DFT results

We ran HISS on Ba2Sr3Pd (space group C2/m, No. 12) and found that its theoretical bandgap energy is 0.00 eV.

We ran r2SCAN+U on CuNi2PtO5 (space group P2/m, No. 10) and found that its theoretical bandgap energy is 0.54 eV.

We ran HSE06 on BaBi2CuS4 (space group Cmcm, No. 63) and found that its theoretical bandgap energy is 0.00 eV.

Experimentally, unstrained Rb2SnCl6 (Fm-3m) has an optical gap of 4.42 eV (powder, diffuse reflectance). We ran GW (G0W0@HSE06) on vacancy-ordered double perovskite Rb2SnCl6 (space group Fm-3m, No. 225) (+1% [001] uniaxial strain) and found that its theoretical bandgap energy is 5.64 eV.